Computed values

crystal & symmetry & case & experiment & functional & remark & result \\
\hline
Sc6BiAs2Te3 & C2/m & - & - & DFT (r2SCAN) & - & Te 5p partial density of states at the Fermi level per eV per Te atom 0.056 \\
KNdTe2 & R-3m & - & - & hybrid DFT (HSE06) & - & electronic contribution to the dielectric constant 5.87; refractive index 2.42; Δn 0.382; normal-incidence reflectance below the band gap 0.173; optical polarizability 21.8 Å³ per formula unit \\
Hf4Sc4Zr & C2/m & - & - & DFT (r2SCAN) & - & bandgap calculated with spin–orbit coupling (SOC) 0.00 eV \\
TaNb3Te8 & P-6m2 & - & - & r2SCAN+rVV10 & - & ρλ figure of merit along the worst transport axis 756 ×10⁻¹⁶ Ω m²; current spin polarisation P 0.0 % \\
C6H18Cl2MnN18O4 & P3 & - & - & r2SCAN+rVV10 & - & elastic stiffness C11 26.3 GPa; elastic stiffness C12 20.6 GPa; elastic stiffness C13 18.1 GPa; elastic stiffness C33 36.9 GPa; elastic stiffness C44 8.5 GPa; elastic stiffness C14 0.3 GPa \\
Hg2C2S3I4 & P21/c & - & - & r2SCAN+rVV10 & - & mean Bader atomic volume of mercury 26.0 Å^3; mean Bader atomic volume of carbon 10.6 Å^3; mean Bader atomic volume of sulfur 24.9 Å^3; mean Bader atomic volume of iodine 44.0 Å^3 \\
F5Fe3O & Cmmm & - & - & r2SCAN+U & - & calculated minimum direct band gap 1.01 eV \\
Ba2YGaTe5 & Cmc21 & Ga on Y's site, in the growth that favours it most & - & r2SCAN+rVV10 with HSE06 band edges & - & formation energy with the Fermi level at midgap 0.85 eV \\
F6Fr3Yb & R-3m & - & - & DFT (r2SCAN) & - & abs(m_spin) on Yb (SOC) 0.88 μ_B; total spin magnetic moment with spin-orbit coupling 0.92 μB per formula unit \\
C2GeSnTi2 & I-4m2 & at the lattice parameters of GeSi2C2Sn & - & DFT-LDA & - & N(E) within ~0.2 eV of E_F 0.357 states/eV per atom \\
F8H2TlU & P-1 & - & - & r2SCAN+rVV10 shifted to the HSE06 gap & - & refractive index at 589 nm for light polarized at 35° to b 1.54; 589 nm refractive index along an indicatrix axis inclined at 25° to a 1.57; refractive index n for 589 nm light polarised at 22° to the c axis 1.60 \\
Hf2Pt3Cu & P4mm & - & - & DFT (r2SCAN) & - & V/N 16.6 Å3/atom \\
PbFI/InSe heterobilayer & - & - & - & r2SCAN+rVV10 with HSE06 band edges & this method failed a lab check: barrier for holes & valence band offset E_v(InSe) − E_v(PbFI) 0.466 eV \\
GaLaSc & P4/nmm & - & - & DFT (r2SCAN) & - & La 5d orbital occupancy per atom 2.1; E_F-referenced center of mass of the occupied La 5d partial DOS -1.34 eV; La 4f orbital occupancy per atom 0.1; E_F-referenced center of mass of the occupied La 4f partial DOS -0.95 eV; Sc 3d orbital occupancy per atom 1.7; E_F-referenced center of mass of the occupied Sc 3d partial DOS -1.25 eV \\
melt-quenched amorphous TaHfOx (Ta:Hf = 68:32) & - & - & - & r2SCAN+rVV10 & a learned potential made the glass & optical relative permittivity ε_opt 4.07; static dielectric constant 16.6 \\
CaTb5Al3 & P63/mcm & Tb migration by the interstitial mechanism, path: the easiest that leads in all three directions & - & r2SCAN on a learned potential's paths & - & energy barrier for 3D migration 0.69 eV \\
Bi2CaO4 & Fdd2 & - & - & DFT (r2SCAN) & - & V_zz at the Ca nucleus 0.57 ×10²¹ V/m²; η_Q(Ca) 0.26; magnitude of the Ca quadrupole coupling constant 0.564 MHz; maximum calcium nuclear quadrupole resonance (NQR) frequency 0.120 MHz; V_zz at the Bi nucleus 20.0 ×10²¹ V/m²; η_Q(Bi) 0.64 \\
Yb4Rh7Sb6 & Im-3m & - & volume = 19.05 Å³/atom (293 K, diffraction) & DFT (r2SCAN) & - & V/N 19.5 Å3/atom \\
Pd4ScYZn2 & R-3m & - & - & DFT (r2SCAN) & - & Y 4d partial density of states at the Fermi level per eV per Y atom 0.88; Sc 3d partial density of states at the Fermi level per eV per Sc atom 0.70; Pd 4d partial density of states at the Fermi level per eV per Pd atom 0.18; Zn 3d partial density of states at the Fermi level per eV per Zn atom 0.009 \\
La2HfRh4Ge3 & P-4m2 & - & - & DFT (r2SCAN) & - & density of states at the Fermi energy including spin-orbit interaction 0.44 per eV per atom \\
ordered InSe0.5S0.5 & R3m & - & - & hybrid DFT (HSE06) & - & calculated bandgap energy 1.48 eV \\
CoNiIr & Cmcm & - & - & DFT (r2SCAN) & - & NN Co–Ni separation 2.55 Å; NN Ni–Ir separation 2.55 Å \\
Mg3PtAu2Ga3 & P-62m & - & - & DFT (r2SCAN) & - & D(E_F) 0.36 per eV per atom \\
MoO3 (100) (molybdite type) with a Rh (001) overlayer & - & - & - & r2SCAN+rVV10 & this method failed a lab check: a work of adhesion's change between two substrates & separation work 1.20 J/m2; adhesion energy W_ad (capped at twice the metal's surface energy) 1.20 J/m2; equilibrium contact angle 128 deg \\
O5PV2 & I4_1/amd & - & - & r2SCAN+U & - & ρλ figure of merit along the worst transport axis 542 ×10⁻¹⁶ Ω m²; current spin polarisation P 100 % \\
CdSnAs2 (101) [I-42d] with an AgGaTe2 (101) [I-42d] overlayer, coincidence cell 2 & - & - & - & hybrid DFT (HSE06) & this method missed its lab check & valence band offset E_v(AgGaTe2) − E_v(CdSnAs2) -0.34 eV; conduction band offset E_c(AgGaTe2) − E_c(CdSnAs2) 0.54 eV \\
Pd2Sn & P-62m & - & - & r2SCAN+SOC & doubtful: it includes the strain energy of another functional's geometry & heat of formation -0.52 eV per atom \\
Ba6Bi2PS & P2_1/c & - & - & r2SCAN+rVV10 & - & Ba 5p orbital occupancy per atom 6.0; E_F-referenced center of mass of the occupied Ba 5p partial DOS -14.47 eV; Bi 6s orbital occupancy per atom 1.8; E_F-referenced center of mass of the occupied Bi 6s partial DOS -10.45 eV; Bi 6p orbital occupancy per atom 4.9; E_F-referenced center of mass of the occupied Bi 6p partial DOS -1.94 eV \\
Ga7InSe5Te3 & P3m1 & (0001) plane strained biaxially by +3% & - & HSE06+D3 & - & calculated bandgap energy 0.64 eV \\
AsGa & - & - & electronic permittivity = 10.9 (300 K) & DFT (r2SCAN) & - & electronic contribution to the dielectric constant from r2SCAN 11.64 \\
AgLa4Pd3 & Pmm2 & - & - & DFT (r2SCAN) & - & heat of formation -0.69 eV per atom \\
ZnSiN2 & I-42d & +1% biaxial strain in the (001) plane, other dimensions held & ZnSiN2 (Pna21): refractive index = 2.205 (film, at 676.4 nm, along c, TE max guided mode, assumed to be n_z) & HSE06+BSE & - & refractive index at 589 nm including excitonic effects 2.335 \\